When Re2UTh2 (#127) is calculated with r2SCAN, the largest atomic moment is 0.68 μB, the magnetisation is 0.00 T, the size of the spin polarisation at Fermi level is 0.0 % and the lead of parallel spins over the best other order is -5 meV per magnetic atom.
When Cd2SSe (Amm2) is calculated with r2SCAN, the computed band gap is 0.22 eV.
When K4Se3 (#166) is calculated with r2SCAN+rVV10, the density is 2.74 g/cm³, the energy above competing phases is 38 meV/atom and the cohesive energy is 2.84 eV/atom.
When BiPbNaSe3 (#6) is calculated with r2SCAN+rVV10, the energy above competing phases is 19 meV/atom.
When a 2D form of CdI2-type platinum diselenide (2 ML) is calculated with LDA (VWN), the computed band gap is 0.18 eV. In the lab, PtSe2 (1T bilayer, P-3m1) shows a band gap of 0.62 eV (few layers, film, 2 layers, scanning tunneling spectroscopy).
When antifluorite Li2S (Fm-3m) (at 15 GPa) is calculated with PBE, the shear modulus (Hill average) is 43.43 GPa, the Young's modulus (Hill average) is 112.9 GPa, the elastic constant C11 is 142.3 GPa, the elastic constant C12 is 69.41 GPa and the elastic constant C44 is 48.80 GPa.
We ran PBEsol on beta-silicon carbide(110) surface (H-passivated thin film, t = 15.5 Å) and found that its surface ionization energy is 5.04 eV.
When the (11-20) surface of Ga2GeTe (R3m) (8.3 Å film) is calculated with PBE, the surface electron affinity is 4.02 eV.
When TiNdNaO4 (#129) is calculated with r2SCAN, the electronic permittivity is 4.18, the lowest optical vibration is 65 cm⁻¹, the highest vibration at Γ, with the longitudinal shift is 913 cm⁻¹ and the frequency of Na in step with its own copies is 158 cm⁻¹.
When TaScSr2O6 (#87) is calculated with HSE06, the computed least direct gap is 5.11 eV, the density is 6.32 g/cm³ and the energy above competing phases is -65 meV/atom.
We ran HSE06 on SnIn4Se4 (#205) and found that its computed band gap is 1.72 eV. Experimentally, it has a band gap of 1.6 eV (powder, diffuse reflectance UV-visible spectroscopy).
When Fe3LuB2 (#191) (without spin polarization) is calculated with r2SCAN, the volume is 10.5 Å³/atom.
We ran r2SCAN on PtCeGe (#38) (remark: the magnetic order is undecided) and found that its net moment is 0.12 μB/atom.
We ran r2SCAN on SnCoSc (#109) (without spin polarization) and found that its density is 6.60 g/cm³, its cohesive energy is 4.22 eV/atom and its states at Fermi level is 0.509 per eV per atom.
We ran LDA on a neutral missing selenium atom (site 2 of 2) in NbSe2 (niobium diselenide) (#194) (36-atom supercell, Nb-rich conditions) (remark: doubtful: it includes the strain energy of another functional's geometry) and found that its defect formation energy is 1.29 eV.
When Na4I3F (#221) is calculated with WC, the computed band gap is 3.74 eV.
When B4 magnesia is calculated with GW (G0W0 from PBE), the computed band gap is 5.66 eV. Experiment gives MgO (Fm-3m) a band gap of 7.77 eV.
We ran r2SCAN on RbVF6 (Fm-3m) and found that its density is 2.14 g/cm³, its energy above competing phases is 39 meV/atom and its cohesive energy is 4.40 eV/atom.
When fluorite-type CoSi2 (Fm-3m) (-1% uniaxial strain along [110]) is calculated with PET-MAD-S 1.6 (machine-learned potential) (remark: without LO-TO splitting), the top optical phonon is 318 cm-1.
When Na2O (Fm-3m) is calculated with HSE06, the computed band gap is 3.50 eV.
We ran PBEsol with the coupling to phonons on Ti3N2H2 (#166) and found that its Sommerfeld coefficient γ is 7.21 mJ/(mol K²).
When Ga2NP (R3m) is calculated with PET-OMAD-S (machine-learned potential), the shear modulus (Hill average) is 56.08 GPa, the Young's modulus (Hill average) is 143.5 GPa, the elastic constant C11 is 178.7 GPa, the elastic constant C12 is 64.14 GPa, the elastic constant C13 is 64.48 GPa and the elastic constant C33 is 240.5 GPa.
When CoBeB (Pnma) is calculated with PBE, the density is 5.27 g/cm³, the energy above competing phases is 110 meV/atom, the cohesive energy is 5.18 eV/atom and the states at Fermi level is 0.20 per eV per atom.
We ran PET-OMat-S+D3(BJ) (machine-learned potential) on a sheet of TiSnPtSe6 (Cm) (3 layers) and found that its cleavage energy is 0.51 J/m2.
When botallackite (tribasic copper chloride) is calculated with r2SCAN+rVV10, the bulk modulus is 50 GPa.
When Be3CuMgLi (#186) is calculated with r2SCAN, the energy of formation is -0.01 eV/atom.
We ran r2SCAN on CePtSn (F-43m) and found that its density is 10.05 g/cm³ and its cohesive energy is 5.35 eV/atom.
We ran r2SCANh on TmCuS2 (Pnma) (remark: 4f levels left out) and found that its computed band gap is 2.64 eV.
When BiGaO3 (R3c) is calculated with r2SCAN, for one domain at 0 K, the size of the longitudinal piezoelectric coefficient d along c is 16.7 pC/N.
We ran EAM (force field) on gamma-TiAl (P4/mmm) and found that its volume is 17.4 Å³/atom.
We ran PBEsol on CdZn3O4 (Pm) and found that its lattice constant a is 5.370 Å, its lattice constant b is 3.300 Å, its lattice constant c is 5.803 Å, its density is 6.017 g/cm³, its mean distance to the nearest neighbour is 1.991 Å and its β of the conventional cell is 90.46 °.
We ran r2SCAN on Sn2Pt3Pd3Ge (#189) and found that its density is 13.42 g/cm³, its energy above competing phases is 18 meV/atom, its cohesive energy is 4.91 eV/atom and its states at Fermi level is 0.18 per eV per atom.